First-principles data

With r2SCAN+rVV10, we obtain for RbHg3Br7 (space group C2/m) a nearest neighbours (Hg–Br) of 2.47 Å and a nearest neighbours (Rb–Br) of 3.33 Å. Calculations on ZnIn2GeO6 (space group #146) with DFT-r2SCAN yield a calculated band gap of 2.08 eV. With DFT-r2SCAN, we obtain for Y2Pd5Zn5 (space group #47) an interband ε2 (0.5 eV) of 72, an interband ε2 (0.75 eV) of 40, an interband ε2 (1 eV) of 33, an interband ε2 (1.25 eV) of 20, an interband ε2 (1.5 eV) of 14 and an interband ε2 (2 eV) of 9.7. With DFT-r2SCAN, we obtain for CrMn2GaN (space group #123) a net magnetic moment of 0.00 μB/atom. Calculations on VRh6Zn5 (space group Cmmm) with DFT-r2SCAN yield a states at the Fermi level per eV per atom of its element (V 3d) of 0.87, a states at the Fermi level per eV per atom of its element (Rh 4d) of 0.50 and a states at the Fermi level per eV per atom of its element (Zn 3d) of 0.021. Calculations on Na2Li6PtO6 (space group #148) with r2SCAN shifted to the HSE06 gap yield an onset of direct absorption at 1 per μm of 3.89 eV, a calculated onset above band gap of 0.09 eV, an onset of direct absorption at 10 per μm of 4.16 eV, a direct absorption at 589 nm of 0.00 per μm and an efficiency of an ideal solar cell 0.5 μm thick by direct absorption of 0.1 %. When Ga2AlN3 (alloy, P63mc) is measured, the band gap is 4.09 eV (film, photoluminescence peak). Calculations on Ga2AlN3 (space group #119) (P = 5 GPa) with PBEsol+D3(BJ) yield a calculated band gap of 2.65 eV. Calculations on electrons in HfP2S6 (space group Fdd2) with r2SCAN with spin–orbit coupling yield a Seebeck coefficient at 600 K (doping 1e+18 per cm³) of -707 μV/K, a Seebeck coefficient at 600 K (doping 1e+19 per cm³) of -508 μV/K, a Seebeck coefficient at 600 K (doping 1e+20 per cm³) of -311 μV/K and a Seebeck coefficient at 600 K (doping 1e+21 per cm³) of -119 μV/K. Calculations on Ti2Pd5Cu (space group #139) with MACE-MPA-0 (machine-learned potential) yield a bulk modulus of 178 GPa. With DFT-PBEsol, we obtain for Ti3Ta3Al2C4 (space group #156) a lowest optical phonon at the zone centre (negative if imaginary) of 62.04 cm⁻¹, a resistivity from phonons at 300 K (in the basal plane) of 25.98 μΩ cm, a resistivity from phonons at 300 K (along c) of 93.11 μΩ cm, an electron-phonon coupling constant λ of 0.276 and an electrons' mean free path at 300 K of 7.400 nm. Calculations on Zn3MnVN4 (space group C2) with DFT-r2SCAN yield a largest atomic moment of 3.40 μB, a magnetisation of 0.04 T, a size of the spin polarisation at Fermi level of 28 % and a lead of parallel spins over the best other order of -184 meV per magnetic atom. With r2SCAN with spin–orbit coupling, we obtain for p-type conduction in AuTeI (space group #14) (remark: The undoped crystal's own electrons and holes change the coefficient by 10 μV/K or more up to 10¹⁸ per cm³ at 600 K and up to 10¹⁹ at 900 K, and the second set's often at heavier doping and lower temperature too. Those values hang on the gap, and on giving electrons and holes the same relaxation time. r2SCAN usually makes a gap too narrow. HSE06 gives these bands a gap of 1.15 eV) a Seebeck coefficient at 600 K (doping 1e+18 per cm³) of 667 μV/K, a Seebeck coefficient at 600 K (doping 1e+19 per cm³) of 480 μV/K, a Seebeck coefficient at 600 K (doping 1e+20 per cm³) of 287 μV/K and a Seebeck coefficient at 600 K (doping 1e+21 per cm³) of 123 μV/K. With r2SCAN+rVV10, we obtain for R-3m PtCoO2(0001) on Fm-3m KH(100) (remark: this method failed a lab check: work of separation) a work of separation of 2.07 J/m². With DFT-r2SCAN, we obtain for TaVPt6 (space group #123) a states at the Fermi level of 0.32 per eV per atom. With DFT-r2SCAN, we obtain for C on O's site next to interstitial Li in beta-Ga2O3 (space group C2/m) a transition level above valence band (+1/-1) of 2.42 eV. Calculations on La2Se3 (space group #62) (calculated at 300 K) with r2SCAN+rVV10 yield a cubic forces at classical thermal displacements percent of harmonic of 17, a four phonon percent of heat carrying phonons scattering of 7 and a tunnelling percent of conductivity of 8. With HSE06+D3(BJ), we obtain for CdI2-type HfSe2 (-2.4% strain along the [11-20] axis, no transverse cell relaxation) a lowest optical phonon at the zone centre (negative if imaginary) of 110.3 cm⁻¹. With DFT-r2SCAN, we obtain for CaSn2O5 (space group Cmcm) (at 600 K) a median free path (heat carriers) of 7.5 nm, a median speed (heat carriers) of 2.7 km/s and a median lifetime (heat carriers) of 2.3 ps. With DFT-r2SCAN, we obtain for Y2CrAlC (space group #123) an elastic constant (C11) of 202 GPa, an elastic constant (C12) of 18.6 GPa, an elastic constant (C13) of 46.0 GPa, an elastic constant (C33) of 219 GPa, an elastic constant (C44) of 71.4 GPa and an elastic constant (C66) of 39.8 GPa. Calculations on the (110) surface of Ho6Tl2C (space group Fm-3m) with DFT-r2SCAN yield a work function of 3.26 eV. With DFT-r2SCAN, we obtain for Sn7STe6 (space group #12) a density of 6.192 g/cm³, a mean distance to the nearest neighbour of 3.074 Å, a lattice constant a of 14.79 Å, a lattice constant b of 4.462 Å, a lattice constant c of 13.32 Å and a β of the conventional cell of 96.19 °. With DFT-r2SCAN, we obtain for a vacancy of Cd next to interstitial H in zinc-blende CdTe (space group F-43m) a transition level above valence band (+1/-1) of -0.03 eV. Calculations on SrRh6Sn6 (space group Immm) with DFT-r2SCAN yield a reflectance (450 nm) of 46 %, a reflectance (550 nm) of 47 %, a reflectance (633 nm) of 54 % and a reflectance (650 nm) of 55 %. With r2SCAN+rVV10, we obtain for Cr2HfO8 (space group P-1) a shear modulus of 17 GPa and a Young's modulus of 44 GPa.